Computed values

| Formula | Symmetry | Case | measured | Method | Remark | Computed band gap [eV] |
|---|---|---|---|---|---|---|
| In1 P3 Si1 | Pnma, no. 62 | - | - | HSE06 | - | 0.50 |
| As2 Cd1 Sr2 | Cmc21, no. 36 | - | - | HSE06 with spin-orbit coupling | - | 1.19 |
| F3 I1 Sn2 | Cmcm, no. 63 | - | - | HSE06 | - | 3.25 |
| C12H15N3O7S | P21 | - | - | r2SCAN+rVV10 | - | 2.75 |
| Ag2 F14 Ti2 Zn1 | C2/m, no. 12 | - | - | HSE06 | - | 0.85 |
| Ge1 O8 Si2 Ti1 | Pm, no. 6 | - | - | evGW0@PBEsol | - | 4.08 |
| F6 N1 O1 Sb1 | P-1, no. 2 | - | - | HSE06 | - | 5.16 |
| Al2 Ga1 N4 Sc1 | Pm, no. 6 | Pm order with 62% unlike pairs | - | r2SCAN | - | 3.56 |
| Hf5 K4 O12 | P-3m1, no. 164 | - | - | HSE06 | - | 4.73 |
| Fe2 Hf1 Pd9 | P4/mmm, no. 123 | +1% biaxial strain in the (110) plane | - | PBEsol+DMFT | - | 0.00 |
| Ga1 Gd1 Pd2 | Pnma, no. 62 | - | - | r2SCAN | - | 0.00 |
| N4 Np1 Tm2 | Pbam, no. 55 | - | - | HSE06 | 4f levels left out | 2.17 |
| Pb2 S1 Se2 Zn1 | I4mm, no. 107 | - | - | r2SCAN | doubtful: the gap is so narrow that the bands may be crossed or inverted | 0.13 |
| Au3 Co2 Ti3 | P-62m, no. 189 | (10-10) face, 17.6 Å film | - | HSEsol | - | 0.00 |
| C6H3Ag2ClO4S | P21/c, no. 14 | - | - | HSE06 | - | 3.11 |
| pyrite-type PtBi2 | - | - | band gap = 0 eV (β, a metal, no gap) | r2SCAN | - | 0.00 |
| Ga4 La1 Ni1 Ru2 | R-3m, no. 166 | (10-10) face, 6.0 Å film | - | HSE06 | - | 0.00 |
| Ga1 La1 Zn1 | C2/m, no. 12 | - | - | HISS+SOC | - | 0.00 |
| As1 Ni1 Zn1 | P4/nmm, no. 129 | - | - | PBEsol+DMFT | - | 0.00 |
| B5 Eu1 F3 O7 | Cmc21, no. 36 | - | - | HSE06 | - | 4.00 |
| Ni1 O8 P2 Sb1 | P21/m, no. 11 | - | - | HSE06 | - | 1.05 |
| ordered Ge0.5Si2.5C | Amm2, no. 38 | on the lattice of SnSi5C2 | - | GFN1-xTB (tight binding) | doubtful: it relaxed to a cell whose proportions differ from the given one's by over 8% | 0.00 |
| Cu1 In5 Te8 | C2, no. 5 | - | Cu1 In5 Te8 (alloy, I-42m): band gap = 0.94 eV (UV-vis absorption) | r2SCAN+rVV10 | - | 0.54 |
| Cu1 P2 Si1 | I-42d, no. 122 | - | - | HSE03 | - | 0.00 |